{"formula": "AuPtSc2", "sg": "P4/mmm, tetragonal", "xc": "r²SCAN", "interband ε_2 at 0.5 eV": 32, "interband ε_2 at 0.75 eV": 12, "interband ε_2 at 1 eV": 8.0, "interband ε_2 at 1.25 eV": 6.5, "interband ε_2 at 1.5 eV": 5.6, "interband ε_2 at 2 eV": 4.6}
{"formula": "NiCu2F5", "sg": "Cmcm, orthorhombic", "xc": "r2SCAN+U", "shortest Ni–F bond length [angstrom]": 1.94, "shortest Cu–F bond length [angstrom]": 1.99}
{"formula": "A15 Mo3Sn", "sg": "Pm-3n", "xc": "r²SCAN", "superconducting pairing gap [meV]": 0.19, "spread in the pairing gap Δ [%]": 39, "London magnetic penetration depth [nm]": 45, "coherence length ξ [nm]": 420, "electronic specific heat coefficient γ including electron-phonon enhancement [mJ/(K² mol of formula units)]": 7.8, "Fermi-level density of states g(E_F) summed over spin [per eV per atom]": 0.56}
{"formula": "Al5InAs3P3", "sg": "P3m1, trigonal", "case": "-2% biaxial strain in the (0001) plane", "xc": "GFN1-xTB (tight binding)", "energy relative to the unstrained structure [meV/atom]": 7.513, "average in-plane stress (tensile positive) [GPa]": -2.779}
{"formula": "Lu3Ga5O12", "sg": "Ia-3d", "case": "O vacancy", "xc": "DD-RSH-CAM", "remark": "further charges may be stable", "(+1/+2) charge transition level above the VBM [eV]": 3.89, "(+1/+2) charge transition level below the CBM [eV]": 2.77, "(0/+1) charge transition level above the VBM [eV]": 4.09, "(0/+1) charge transition level below the CBM [eV]": 2.57}
{"formula": "Zr2N2Se", "sg": "P63/mmc", "case": "at 4 GPa", "xc": "HSE", "lowest optical-branch frequency at the BZ center (negative for an imaginary mode) [1/cm]": 77.84}
{"formula": "CaCrSb", "sg": "P4/nmm", "xc": "r2SCANh", "calculated electronic band gap [eV]": 0.74}
{"formula": "orthorhombic GaLaO3", "xc": "revPBE", "V/N [Å³ per atom]": 12.5, "lab value": "volume = 11.74 Å³/atom (diffraction)"}
{"formula": "Ni3S2(01-12)/Ag2O(110) stack", "xc": "r2SCAN+rVV10", "shortest interatomic distance across the interface [angstrom]": 1.83}
{"formula": "W3MoV6", "sg": "Amm2, orthorhombic", "xc": "PET-MAD-S 1.6 (machine-learned potential)", "formation energy [eV/atom]": -0.11}
{"formula": "BeBa2P2", "sg": "Ibam, orthorhombic", "case": "at 600 K", "xc": "r2SCAN+rVV10", "lattice contribution to the thermal conductivity parallel to a [W m⁻¹ K⁻¹]": 1.4, "b-axis lattice thermal conductivity [W m⁻¹ K⁻¹]": 1.1, "lattice thermal conductivity along [001] [W m⁻¹ K⁻¹]": 2.1}
{"formula": "Al(100)/TaP(103) stack, lattice match 3", "xc": "r2SCAN+rVV10", "interfacial work of separation [J/m2]": 2.13, "shortest interatomic distance across the interface [angstrom]": 2.39, "contact potential difference Φ(Al) − Φ(TaP) [eV]": -0.699}
{"formula": "LuxSc1−xVO4 (x = 0.625)", "sg": "I41/amd, tetragonal", "case": "randomly substituted solid solution", "xc": "HSE", "calculated band gap including spin-orbit coupling [eV]": 4.34, "calculated band gap bowing parameter [eV]": 0.09}
{"formula": "HfCaN2", "sg": "R-3m, rhombohedral", "case": "at 300 K", "xc": "r²SCAN", "50% quantile of the κ_L-weighted phonon frequency distribution [1/cm]": 104, "90% quantile of the κ_L-weighted phonon frequency distribution [1/cm]": 280}
{"formula": "Rb3ZrS3", "sg": "C2/m", "xc": "HSE", "calculated electronic band gap [eV]": 0.86}
{"formula": "UCrF6", "sg": "C2/m, monoclinic", "xc": "r2SCAN+U", "F 2p electron count per atom (filled states)": 5.5, "occupied F 2p band center relative to the valence band maximum [eV]": -6.35}
{"formula": "C4H6N4O3Se2", "sg": "P-1", "case": "-2.4% biaxial strain in the (100) plane", "xc": "r2SCAN+D3(BJ)-ATM", "calculated smallest direct gap [eV]": 3.464}
{"formula": "wolframite InTaO4", "sg": "P2/c", "xc": "r²SCAN", "largest principal value of the lattice thermal conductivity tensor at 300 K calculated with the r²SCAN functional [W m⁻¹ K⁻¹]": 16.04}
{"formula": "RhRuScSi2", "sg": "I-4m2, tetragonal", "xc": "r²SCAN", "remark": "metallic, and in good metals electrons carry most of the heat", "bulk/shear modulus ratio": 2.03, "longitudinal sound velocity v_L [km/s]": 6.70, "transverse acoustic velocity [km/s]": 3.65, "average sound velocity [km/s]": 4.07, "Θ_D [K]": 486, "minimum phonon thermal conductivity [W m⁻¹ K⁻¹]": 1.3}
{"formula": "RhFe6V", "sg": "P4/mmm, tetragonal", "xc": "r²SCAN", "magnetisation μ_0M [T]": 1.75, "spin polarisation at the Fermi level [%]": -2}
{"formula": "ilmenite-type MgGeO3", "sg": "R-3", "case": "(10-11) surface, ending in O over Ge, from the bulk band edges", "xc": "HSE", "E_vac − E_CBM [eV]": 3.71}
{"formula": "SrNi6Cu6", "sg": "Immm", "xc": "r²SCAN", "Sr 4d PDOS at E_F (states/eV/Sr atom)": 0.17, "Ni 3d PDOS at E_F (states/eV/Ni atom)": 0.97, "Cu 3d PDOS at E_F (states/eV/Cu atom)": 0.13}
{"formula": "MnCu2SbS4", "sg": "I-42m, tetragonal", "xc": "GGA-PBEsol", "V/N [Å³ per atom]": 19.8}
{"formula": "SnSi2", "sg": "I-4m2", "case": "at 2 GPa", "xc": "HSE", "calculated electronic band gap [eV]": 0.78}